Simulation summary

Q: What does r2SCAN meta-GGA give for monoclinic Sr₂CuGe₂ [C2/m]?
A: The elastic shear modulus is 29.6 GPa, the Young's modulus of elasticity is 73.6 GPa, the Poisson coefficient is 0.24, the mass per unit volume is 5.03 g/cc, the bulk modulus is 47.0 GPa and the universal anisotropic index is 0.47.

Q: What does RPA@r2SCAN give for rhombohedral CdHgSeS [R3m] (SL with (m, n) = (1, 1))?
A: The E_f is -0.4 eV/atom.

Task: estimate the r2SCAN meta-GGA result for rhombohedral CaSn(CO₃)₂ [R3̄] (remark: has imaginary modes; without LO-TO splitting).
Answer: top zone-centre optical mode 1423 cm-1

Task: estimate the HSE06 hybrid DFT result for orthorhombic CuNiCoSe₄ [Imma].
Answer: highest Ni on-site moment magnitude within atom-centered spheres 0.82 μ_B

Task: estimate the DFT (PBEsol) result for Co5Cu3 [R-3m] (+2.25% biaxial strain in the (0001) plane, other dimensions held).
Answer: ⟨d_NN⟩ 2.499 Å, shortest Co–neighbor distance in the first coordination shell 2.499 Å and distance from cobalt to the furthest atom in its first coordination sphere 2.528 Å

Q: What does r2SCAN+rVV10 give for trigonal AlSiSe₃ [P3̄1m]?
A: The effective mass of holes in the a–b plane is 1.6 m_0 and the effective hole mass along the crystallographic c axis is 0.76 m_0.

Task: estimate the r2SCAN+rVV10 result for tetragonal YCuTe₂ [P4̄2₁m].
Answer: V_zz at the Te nucleus 16.3 ×10²¹ V/m² and asymmetry parameter of the electric field gradient at Te 0.85

Q: What does r2SCAN meta-GGA give for monoclinic SrPd₂S₄ [P2₁/m]?
A: The distance between nearest sulfur atoms is 2.09 Å, the distance between the nearest palladium and sulfur atoms is 2.33 Å and the distance between the nearest strontium and sulfur atoms is 3.01 Å.

Task: estimate the r2SCAN+rVV10 result for monoclinic BaSb₂S₄ [P2₁/c].
Answer: electron density-of-states effective mass 1.5 m_0, N_c at room temperature 4.8e+19 cm⁻³, energy distance from the lowest conduction band to the next 0.00 eV, m_h* 1.8 m_0, valence band DOS mass 2.7 m_0 and hole effective density of states (Nv) at room temperature 1.1e+20 cm⁻³

Q: What does r2SCAN+U give for monoclinic FeReF₆ [C2/m]?
A: The distance between the nearest rhenium and fluorine atoms is 1.96 Å and the distance between the nearest iron and fluorine atoms is 2.05 Å.

Q: What does r2SCAN meta-GGA give for rhombohedral BaAu₅ [R32]?
A: The resistivity–mean free path product along the worst axis is 26.2 ×10⁻¹⁶ Ω m².

Q: What does r2SCAN with HSE06's shift give for glassy Ge–As–Te (42 at.% Ge, 21 at.% As and 37 at.% Te) (remark: a learned potential made the glass)?
A: The refractive index n at λ = 1550 nm is 4.562.

When MgSiN2 (Pna21) is measured, a = 5.282, b = 6.459, c = 4.986 Å (293 K, powder XRD, on the paper's own axes). When unstrained MgSiN2 (Pna21) is measured, the density is 3.12 g/cm³ (X-ray density, X-ray powder diffraction).
Q: What does r2SCAN meta-GGA give for orthorhombic MgSiN₂ [Pna2₁] (+0.8% (001) biaxial strain)?
A: The unit cell dimension a is 5.314 Å, the lattice parameter b is 6.505 Å, the unit cell dimension c is 4.962 Å, the mass per unit volume is 3.114 g/cc, the ⟨d_NN⟩ is 1.828 Å and the shortest Si–neighbor distance in the first coordination shell is 1.736 Å.

Q: What does r2SCAN meta-GGA give for tetragonal WNi₁₄Zn [P4/mmm]?
A: The mean W Bader volume is 13.3 Å3, the mean Ni Bader volume is 10.8 Å3 and the mean Zn Bader volume is 10.2 Å3.

Task: estimate the r2SCAN meta-GGA result for rhombohedral Sc₃Co₇Ni₂ [R3̄m].
Answer: Sc 3d partial density of states at the Fermi level per eV per Sc atom 0.45, Co 3d partial density of states at the Fermi level per eV per Co atom 0.99 and Ni 3d partial density of states at the Fermi level per eV per Ni atom 0.68

Task: estimate the r2SCAN meta-GGA result for hexagonal LaPt₃Au₂ [P6/mmm].
Answer: mean La Bader volume 20.8 Å3, mean Pt Bader volume 19.9 Å3 and mean Au Bader volume 18.5 Å3

Q: What does r2SCAN+rVV10 shifted to the HSE06 gap give for Tl3Sm2ErSe6 [C2/m] (remark: 4f levels left out)?
A: The theoretical energy difference ΔE (absorption onset minus band gap) is 1.05 eV, the direct optical absorption onset E_onset at 10 μm⁻¹ is 3.42 eV, the direct optical absorption coefficient α at λ = 589 nm is 0.00 per μm and the maximum theoretical PV efficiency for a 0.5-micrometer-thick absorber (direct absorption only) is 4.8 %.

Task: estimate the r2SCAN meta-GGA result for tetragonal Ba₃Au [P4/mmm].
Answer: total magnetic moment per atom 0.0 Bohr magnetons per atom

Q: What does HSE06 hybrid DFT give for Pr₂Sn₂O₇ pyrochlore (remark: 4f levels left out)?
A: The theoretical smallest direct gap is 4.45 eV.

Q: What does r2SCAN meta-GGA give for tetragonal Hf₄WZn₃ [P4/mmm]?
A: The mean Hf Bader volume is 16.0 Å3, the mean W Bader volume is 23.1 Å3 and the mean Zn Bader volume is 19.0 Å3.

Task: estimate the r2SCAN meta-GGA result for orthorhombic Ca₁₁Cu₄In₉ [Cmmm].
Answer: 3d orbital population per Cu atom (occupied states) 9.8, centroid of the occupied Cu 3d PDOS (E_F = 0) -2.96 eV, 5s orbital population per In atom (occupied states) 1.5, centroid of the occupied In 5s PDOS (E_F = 0) -5.30 eV, 5p orbital population per In atom (occupied states) 2.9 and centroid of the occupied In 5p PDOS (E_F = 0) -1.66 eV

Q: What does r2SCAN+rVV10 give for RuO₂(110) on an Ag(100) substrate?
A: The work of separation (WoS) is 1.51 J m⁻², the shortest film–substrate distance is 2.06 Å and the contact potential difference is 1.22 eV.

Task: estimate the r2SCAN+U result for triclinic Sr₉Ni₇O₂₁ [P1].
Answer: mean atomic volume 13 Å³/atom

Task: estimate the r2SCAN+rVV10 result for tetragonal In₉SnTe₆ [I4/m].
Answer: V_zz at the Sn nucleus -5.83 ×10²¹ V/m² and asymmetry parameter of the electric field gradient at Sn 0.00